Simulation summary

r2SCAN meta-GGA run on K2NaRhH6 (space group P-3m1) finished: average volume per atom = 16 A^3/atom
r2SCAN meta-GGA run on AgBi(SO4)2 (space group #148) finished: average volume per atom = 13 A^3/atom
r2SCAN meta-GGA run on CrB-type NbB (space group #63) finished: average volume per atom = 11 A^3/atom [experimental value: volume = 11.39 Å³/atom (diffraction)]
PET-MAD-S 1.6 (machine-learned potential) run on CuGe2P3 (space group #9) finished: average volume per atom = 19 A^3/atom
rMS-RPBEl run on Mg2MoO5 (space group #63) finished: average volume per atom = 12 A^3/atom
r2SCAN meta-GGA run on Sc4NiZn2Ga (space group #166) finished: average volume per atom = 18 A^3/atom
r2SCAN meta-GGA run on ordered Mg0.5Zn0.5O (space group #12), P = 16 GPa finished: average volume per atom = 9 A^3/atom
DFT (PBEsol) run on La2Ga2In2O (space group #139) finished: average volume per atom = 24 A^3/atom
r2SCAN meta-GGA run on V5W5Si6 (space group Amm2) finished: average volume per atom = 13 A^3/atom
r2SCAN meta-GGA run on Zr5Mo (space group #123) finished: average volume per atom = 22 A^3/atom
r2SCAN meta-GGA run on W5MnIr6 (space group Immm) finished: average volume per atom = 15 A^3/atom
MACE-MPA-0 (machine-learned potential) run on Cu3Au-type MnPt3, ε_biax = -1% in the (111) plane finished: average volume per atom = 15 A^3/atom [experimental value: unstrained MnPt3 (Pm-3m): volume = 14.80 Å³/atom (diffraction)]
SOGGA run on In2BiSbTe4 (space group #10) finished: average volume per atom = 31 A^3/atom
r2SCAN meta-GGA run on Ti2RuSi (space group F-43m) finished: average volume per atom = 14 A^3/atom
DFT-LDA run on Cd3Hg2ZnTe6 (space group #156) finished: average volume per atom = 32 A^3/atom
DFT (PBEsol) run on ordered SiSe0.5S1.5 (space group #5) finished: average volume per atom = 23 A^3/atom
HSEsol run on C54 TiSi2 finished: average volume per atom = 14 A^3/atom [experimental value: volume = 14.14 Å³/atom (diffraction)]
r2SCAN meta-GGA run on Mg2Ti3Pd19Au4 (space group #12) finished: average volume per atom = 15 A^3/atom
DFT (PBEsol) run on Sr2ZnPSb (space group #36), P = 4 GPa finished: average volume per atom = 26 A^3/atom
r2SCAN meta-GGA run on Bi2ZnB2O7 (space group #32) finished: average volume per atom = 12 A^3/atom [experimental value: volume = 12.13 Å³/atom (293 K, diffraction)]
revTPSS run on orthorhombic GeS finished: average volume per atom = 20 A^3/atom [experimental value: volume = 20.48 Å³/atom (diffraction)]
DFT (PBEsol) run on ZrNb3O6 (space group #148) finished: average volume per atom = 14 A^3/atom
PET-OMAD-S (machine-learned potential) run on Mg2Ge (space group P-62m) finished: average volume per atom = 20 A^3/atom
r2SCAN meta-GGA run on NiIr2 (space group #63) finished: average volume per atom = 13 A^3/atom